Simulation summary

Crystal	Space group	Case	Method	Remark	Volume [Å³ per atom]	measured
Rh3Co2Ru3	Pmm2	-	BEEF-vdW	doubtful	13.4	-
NbHf8C6	C2/m	-	DFT (PBEsol)	-	14.3	-
PbHfO3	R3m	-	DFT (r2SCAN)	-	14.4	PbHfO3 (Pbam): volume = 13.97 Å³/atom (diffraction)
MoCuKS4	I-4	-	DFT (r2SCAN)	-	25.0	-
ordered KTlSe0.5S1.5	Fmm2	-	DFT (LDA)	-	24.9	-
PdBaAsO6	P312	-	hybrid DFT (HSE06)	-	14.2	-
Ba2Mg2BiSbH2	P4mm	1 + 1 superlattice	PET-OMat-S (machine-learned potential)	-	26.5	-
Mg2BiTlO6	R3	-	DFT (r2SCAN)	-	12.1	-